optPBE-vdW gives HZnOF [Pnma] an atomic volume of 9.9 Å3/atom. In the lab, it shows a volume of 9.38 Å³/atom (diffraction).
r2SCAN meta-GGA gives Ca5Au6Si4 [Cm] a Bader volume averaged over Ca sites of 13.2 Å^3, a Bader volume averaged over Au sites of 27.3 Å^3 and a Bader volume averaged over Si sites of 19.5 Å^3.
HSE06 hybrid DFT gives LiScPt [P21/m] a mean density of states in a window of roughly ±0.4 eV centred on EF of 0.467 states/eV per atom and a highest Gamma-point phonon wavenumber of the calculated cell of 494.7 cm^-1.
r2SCAN+rVV10 gives Ba2C2I [P-1] a distance between nearest carbon atoms of 1.28 Å, a nearest-neighbour bond length d(Ba–C) of 2.76 Å and a nearest-neighbour bond length d(Ba–I) of 3.59 Å.